DFT results

MACE-MPA-0 (machine-learned potential) predicts that a TiAlN2(11-20) slab (R-3m) (film thickness 4.3 Å) has a surface energy of 2.6 J/m2. r²SCAN gives LiZrSe2 (Fd-3m) a shear modulus of 36 GPa and a Young's modulus of 89 GPa. r2SCAN+U gives CoCr2TiO6 (R3) a field gradient Vzz (Co) of 9.65 ×10²¹ V/m², a field gradient's asymmetry (Co) of 0.00, a quadrupole coupling size (Co) of 98.0 MHz, a highest NQR line (Co) of 21.0 MHz, a field gradient Vzz (Ti) of 3.11 ×10²¹ V/m² and a field gradient's asymmetry (Ti) of 0.00. r2SCAN+D3(BJ) gives WSeTe (P-1) (atomic ordering with P-1 symmetry) (remark: doubtful: two programs disagree under rev-vdW-DF2) an energy relative to the C2/m order of 47.98 meV/atom. r²SCAN gives potarite (PdHg) an interband ε2 (3 eV) of 8.4 and an interband ε2 (5 eV) of 7.2. r²SCAN gives HfZrTiIn (P4/nmm) a log moment slope with log volume of 9.83 and a hydrostatic bulk modulus of 95.6 GPa. HSE gives RuSi (F-43m) a calculated least direct gap of 0.50 eV. As measured, RuSi (P213) has a band gap of 0.31 eV (activated resistivity). HSE06+D3(BJ) predicts that InHBrI (R3m) (keeping the YHBrI lattice) has a lowest optical phonon at the zone centre (negative if imaginary) of -86.01 cm⁻¹. GGA-PBEsol gives RbKS (F-43m) a lattice constant a of 7.504 Å, a density of 2.462 g/cm³ and a mean distance to the nearest neighbour of 3.249 Å. r2SCAN+rVV10 predicts that the InGaP2(112) [zincblende (110)]/Cu3NbS4(110) interface has a shortest distance across of 2.19 Å. r2SCAN+U gives natrochalcite-type NaNi2H3S2O10 an electron mass (at 6° from a) of 8.8 m_e, an electron mass (along b) of 13 m_e and an electron mass (at 6° from the normal to the ab plane) of 46 m_e. r2SCAN+rVV10 gives Rb2As3 (Fmmm) a nearest neighbours (As–As) of 2.39 Å and a nearest neighbours (Rb–As) of 3.57 Å. r2SCAN with HSE06 band edges predicts that the point defect B_C in Al2CS (P-4m2) (at the allowed chemical potentials that minimize its formation energy) (remark: further charges may be stable) has a formation energy with Fermi level at valence band top (charge 0) of 1.81 eV and a formation energy with Fermi level at valence band top (charge -1) of 3.49 eV. r2SCAN+rVV10 predicts that Li2SiTe3 (Cmc21) has a distance to the next valence band of 0.21 eV. r2SCAN+rVV10 gives BaAg2BiSb (P4/nmm) a resistivity times mean free path along worst axis of 173 ×10⁻¹⁶ Ω m². r2SCAN+rVV10 predicts that Rb2NpSnTe4 (P2/m) has a hole mass (at 6° from a) of 0.49 m_e, a hole mass (along b) of 1.6 m_e and a hole mass (at 6° from the normal to the ab plane) of 5.0 m_e. HSE predicts that Sn2Pb3Si3 (Cmm2) has a density of states within about 0.2 eV of the Fermi level of 0.084 states/eV per atom. r²SCAN gives SrMgP2O7 (P21/c) an electronic permittivity of 2.57, an ionic permittivity of 4.44, a refractive index of 1.60, a birefringence of 0.008, a reflectance below the gap of 0.054 and an electronic polarisability of 11.5 Å³ per formula unit. HSE predicts that beta-Sr2CrO4 has a calculated band gap of 3.6 eV. As measured, Sr2CrO4 (I4/mmm) has a band gap of 0.3 eV (film, in-plane optical conductivity). HSE predicts that Sr2LaTaO6 (R-3) (keeping the Ca2LaTaO6 lattice) has a calculated smallest direct gap of 5.708 eV, an elastic constant C11 of 266.3 GPa, an elastic constant C12 of 175.8 GPa, an elastic constant C13 of 111.3 GPa, an elastic constant C33 of 211.6 GPa and an elastic constant C44 of -8.58 GPa. GGA-PBEsol gives ordered Cs0.25Rb0.75I2 (Cm) (remark: doubtful) a mean electron effective mass of 0.27 m_e. HSE predicts that BaSb(PO4)2 (P-3) has a sizes of the largest moments within atomic spheres (Sb) of 0.19 μB. HSE gives Ca3GeO5 (P-43m) a volume of 14 Å³/atom. DFT-LDA gives Cu2HgGeSe2Te2 (Fmm2) a calculated band gap of 0.0 eV. r²SCAN gives tetragonal InTe (under biaxial strain of -2.4% in the (100) plane, other dimensions fixed) a calculated band gap of 0.0 eV. When unstrained InTe (I4/mcm) is measured, the band gap is 0.22 eV (polycrystal, optical absorption). SCAN gives Zr3SSe3Te2 (P3m1) a density of states within about 0.2 eV of the Fermi level of 0.194 states/eV per atom. r²SCAN predicts that Sc2In3YN6 (C2/m) has a lowest optical phonon at the zone centre (negative if imaginary) of 106.0 cm⁻¹, a mean lattice thermal conductivity at 300 K of 8.107 W/(m K) and a mean lattice thermal conductivity at 300 K with a single isotope of each element of 8.111 W/(m K). r²SCAN gives SrSbF7 (P-1) a bulk modulus of 35 GPa. SCAN+rVV10 predicts that MgAl2SnO6 (P-3m1) (pressurized to 4.5 GPa) has a median energy of the optical transitions of 10.58 eV. r²SCAN gives TlPuO4 (P21/c) a formation energy of -2.0 eV/atom. r2SCAN+U gives LiLa2FeO6 (R-3) a rms displacement at 298 K (Li, c) of 0.099 Å, a rms displacement at 298 K (Li, perpendicular to c) of 0.103 Å, a rms displacement at 298 K (La, c) of 0.074 Å, a rms displacement at 298 K (La, perpendicular to c) of 0.078 Å, a rms displacement at 298 K (Fe, c) of 0.057 Å and a rms displacement at 298 K (Fe, perpendicular to c) of 0.059 Å. r2SCAN+U gives Mg2VO3 (P-3m1) (remark: without scattering by spins) a lattice thermal conductivity along a at 300 K by the Boltzmann equation in r2SCAN+U of 34.09 W/(m K), a lattice thermal conductivity along b at 300 K by the Boltzmann equation in r2SCAN+U of 34.09 W/(m K), a lattice thermal conductivity along c at 300 K by the Boltzmann equation in r2SCAN+U of 24.99 W/(m K), a lattice thermal conductivity in its best direction at 300 K by the Boltzmann equation in r2SCAN+U of 34.09 W/(m K) and a mean lattice thermal conductivity with one isotope of each element at 300 K by the Boltzmann equation in r2SCAN+U of 33.40 W/(m K).